DFT results

Fm-3m Li2O(111) on Cmc21 BaMgF4(010); r2SCAN+rVV10; work of separation (WoS): 0.523 J/m^2; d_min (film–substrate): 1.85 Å; interface dipole potential step ΔV: -0.553 eV
Al₁₆Hf₄Ni₃ (space group P4/mmm); r²SCAN; unscreened Drude plasma energy: 3.82 eV; minimum Drude plasma frequency over polarization directions: 3.19 eV; lowest volume plasmon energy Ep: 16.56 eV; plasmonic FOM (−Re ε/Im ε) at 633 nm: 0.02; solar absorptance αs (opaque): 39 %; visible light transmittance of a 10 nm film: 21 %
PtSi (space group P4/nmm); AM05; lowest Γ-point phonon frequency excluding acoustic modes (imaginary reported as negative): 101.2 cm^-1
CoUI6 (space group P-1); r2SCAN+U+rVV10 shifted to the HSE06 gap; calculated absorption edge offset above Eg: 0.20 eV; direct optical absorption onset E_onset at 10 μm⁻¹: 3.73 eV; direct contribution to the absorption coefficient at 589 nm: 0.00 per μm; ideal solar conversion efficiency of a 0.5 micron thick PV cell without phonon-assisted absorption: 5.6 %
AuPdSb (space group P2₁3); HSE; calculated electronic band gap: 0.00 eV
B₂MgO₆Sr₂ (space group C2/m); PBEsol ΔSCF, scaled to measurement; predicted lowest Ce³⁺ 4f → 5d excitation energy: 3.48 eV
Ru₄Ta₅V (space group P4/mmm); r²SCAN; logarithmic derivative of the magnetic moment with respect to volume: -1.47; bulk modulus: 251 GPa
Cu₄Mg₃Zr (space group R3̄m); r²SCAN; reflectance (λ = 450 nm): 59 %; reflectance (λ = 550 nm): 60 %; reflectance (λ = 633 nm): 60 %; reflectance (λ = 650 nm): 61 %